Computed values

At the HSE06 level, a random solid solution of Zn(Al0.125Ga0.875)2O4 (space group Fd-3m) shows a calculated bandgap of 4.55 eV.
At the HSE06 level, orthorhombic Nb3LaBa4O12 (space group Fmm2) shows a calculated bandgap of 0.00 eV.
At the HSE06 level, monoclinic CrCaO2Br (space group C2/m) shows a calculated bandgap of 4.00 eV.
According to r2SCAN+rVV10, MgNb2RuSe6 (space group Pm) has a calculated bandgap of 0.00 eV.
At the r2SCAN level, monoclinic Y6P2SeS3 (space group C2/m) shows a calculated bandgap of 0.00 eV.
According to HSE12s, orthorhombic Hf3CN2 (space group Immm) has a calculated bandgap of 0.00 eV.
At the HSE06 level, rhombohedral Zn3CdS2Se2 (space group R3m) (on the lattice of MgZn3S2Se2) shows a calculated bandgap of 1.89 eV.
At the HSE06 level, triclinic C13H11ClF3NO2 (space group P-1) shows a calculated bandgap of 4.20 eV.
According to r2SCAN+rVV10, monoclinic Y4Sb2AsTe (space group P2/m) has a calculated bandgap of 0.00 eV.
At the HSE06 level, the (100) surface of LaNiCuAl2 (space group P4/nmm) (8.4 Å film) shows a calculated bandgap of 0.00 eV.
According to LAK, monoclinic TiGeSi2O8 (space group Pm) has a calculated bandgap of 1.99 eV.
According to r2SCAN+rVV10, monoclinic ScSbSe2S (space group Pm) has a calculated bandgap of 0.83 eV.
According to r2SCAN, Li2O (space group Fm-3m) (+4.5% uniaxial strain along [111], other dimensions held) has a calculated bandgap of 5.61 eV. When unstrained Li2O (Fm-3m) is measured, the band gap is 8.0 eV.
At the r2SCAN+SOC level, monoclinic Al2In6P5As3 (space group Cm) shows a calculated bandgap of 1.09 eV.
At the HSE06 level, Tl2YBiSe4 (space group P2/m) shows a calculated bandgap of 0.92 eV.
At the TASK level, rhombohedral La2Te2S (space group R-3m) shows a calculated bandgap of 2.03 eV.
At the HSE06 level, monoclinic Ag3Sc3Te2Se4 (space group C2/m) shows a calculated bandgap of 1.29 eV.
At the HSE06 level, orthorhombic Y2BaF8 (space group I222) shows a calculated bandgap of 8.74 eV.
According to HSE06, orthorhombic Nb2HgSrO7 (space group Imma) has a calculated bandgap of 3.44 eV.
At the r2SCAN level, orthorhombic AlGa2Y6 (space group Immm) shows a calculated bandgap of 0.00 eV.
According to HSE06, MnPd2O6 (space group P-31m) has a calculated bandgap of 2.56 eV.
According to LDA, monoclinic Re4S2Te3Se3 (space group Pm) has a calculated bandgap of 0.00 eV.
According to HSE06, trigonal CrCsGe2Br8 (space group P-3) has a calculated bandgap of 2.29 eV.
At the r2SCAN level, tetragonal Bi2Pd2ZrMg (space group I-42d) shows a calculated bandgap of 0.00 eV.